Calculated properties

crystal, symmetry, case, theory, result, experiment
TaCo₃ intermetallic, R3̄m, -, r2SCAN meta-GGA, formation energy -0.08 eV per atom, -
zinc-blende indium(III) phosphide, F4̄3m, -2.25% uniaxial deformation along [001], DFT (PBEsol), lowest optical phonon at the zone centre (negative if imaginary) 295.0 cm⁻¹; mean lattice thermal conductivity at 300 K 61.83 W/(m K); lattice thermal conductivity across the c axis at 300 K 62.67 W/(m K); lattice thermal conductivity along the c axis at 300 K 60.15 W/(m K); mean lattice thermal conductivity at 300 K with a single isotope of each element 62.48 W/(m K), "InP (zincblende, F-43m): thermal conductivity = 0.67 W/(cm K) (300 K, n-type, 7e15 to 2e17 cm-3, macrocrystalline); unstrained InP (F-43m): thermal conductivity = 68 W/(m K) (300 K, handbook value); unstrained InP (zincblende, F-43m): thermal conductivity = 68 W/(m K) (298 K)"
Li2BaSrN2, P-4m2, -, r2SCAN meta-GGA, density 3.84 g/cm³; energy above competing phases 25 meV/atom; cohesive energy 3.31 eV/atom, -
BaCoF₄ (barium cobalt fluoride), I4₁/a, -, r²SCAN+U, volume 16.7 Å³ per atom, "BaCoF4 (Cmc21): volume = 15.11 Å³/atom (296 K, diffraction)"
NaTlSe (sodium thallium selenide), P4/nmm, -, r2SCAN meta-GGA, volume 28.0 Å³ per atom, -
cubic sodium sulphide, -, -, DFT (PBE), shear modulus (Hill average) 18.17 GPa; Young's modulus (Hill average) 44.90 GPa; elastic constant C11 54.22 GPa; elastic constant C12 15.32 GPa; elastic constant C44 17.36 GPa; highest zone-centre vibration of the computed cell 241.1 cm⁻¹, "C11 = 81.4 GPa (antifluorite), C12 = 33.4 GPa (antifluorite), C44 = 21.3 GPa (antifluorite)"
OsSBr₇, P1, -, r²SCAN+rVV10, density 4.74 g/cm³; cohesive energy 2.58 eV/atom, -
NbSiC₂, P3m1, "V_Nb⁰ center (site 2 of 2), pure-element reservoirs, 32-atom supercell", DFT (PBEsol), formation energy 4.16 eV, -